At the LDA level, the (110) surface of Zr4NbPd3 [P4/mmm] (12.0 Å film) shows a theoretical electronic band gap of 0.00 eV.

According to LDA, Ge4S7Te [Pm] (on the lattice of Hf4S7Te) has a theoretical electronic band gap of 0.00 eV.

According to HSE06, tetragonal RhNi2Ag3 [P4/mmm, no. 123] has a theoretical electronic band gap of 0.00 eV.

According to HSEsol, rhombohedral Pb2SeTe (11-20) [R3m, no. 160] (6.5 Å thick film) has a theoretical electronic band gap of 1.45 eV. In the lab, bulk PbSe0.5Te0.5 (alloy, Fm-3m) shows a band gap of 0.3 eV (300 K, optical gap).

According to HSE06, Ba2SrWO6 [R-3] has a theoretical electronic band gap of 4.46 eV.

According to B3PW91, Mo2SSe3 [Pmn21] has a theoretical electronic band gap of 1.94 eV.

At the HSE06 level, LaSnHfAs3 [P21/m] shows a theoretical electronic band gap of 0.00 eV.

At the HSE06 level, rhombohedral Cu3PuSe3 [R-3, no. 148] shows a theoretical electronic band gap of 1.57 eV.

According to LDA, CoBe6 [R-3] has a theoretical electronic band gap of 0.00 eV.

According to HSE06, trigonal Al2Si7C7N2 [P3m1, no. 156] has a theoretical electronic band gap of 1.12 eV.

At the HSE06 level, trigonal Pt3Bi4Te2 [P31m, no. 157] shows a theoretical electronic band gap of 0.00 eV.

At the rev-vdW-DF2 level, trigonal MnTi2Se6 [P-31m, no. 162] shows a theoretical electronic band gap of 0.00 eV.

According to r2SCAN, monoclinic Ti2Ta8O [C2/m, no. 12] has a theoretical electronic band gap of 0.00 eV.

At the HSE06 level, monoclinic C10H6ClNO [P21/c, no. 14] shows a theoretical electronic band gap of 3.30 eV.

At the HSE06 level, monoclinic SrAcTcN4 [P21/m, no. 11] shows a theoretical electronic band gap of 2.97 eV.

At the r2SCAN level, HfSiC2 [P63mc] shows a theoretical electronic band gap of 1.41 eV.

According to PBEsol, tetragonal Ca6MgCd3In2 [I4mm, no. 107] has a theoretical electronic band gap of 0.00 eV.

At the HSE06 level, K2NaBiO4 [I-4] shows a theoretical electronic band gap of 3.21 eV.

According to LDA, Rb4HCl3 [Cmmm] (at 8 GPa) has a theoretical electronic band gap of 3.66 eV.

At the r2SCAN level, monoclinic Sr3Au4Zn7 [C2/m, no. 12] shows a theoretical electronic band gap of 0.00 eV.

At the PBEsol level, monoclinic Ge5Si4C3 [Pm, no. 6] ([001]–[010] shear strain: +3.6%) shows a theoretical electronic band gap of 0.00 eV.

According to HSE06+D3(BJ), monoclinic Hf5S4Se6 [C2/m, no. 12] has a theoretical electronic band gap of 1.33 eV. In experiments on HfS0.8Se1.2 (alloy, CdI2-type layered hexagonal, P-3m1), the band gap is 1.54 eV (300 K, optical absorption).

According to r2SCAN, CaPtZn2Ga [Imm2] has a theoretical electronic band gap of 0.00 eV.

According to r2SCAN+rVV10, tetragonal CuMn2InSe4 [I-42m, no. 121] has a theoretical electronic band gap of 1.20 eV.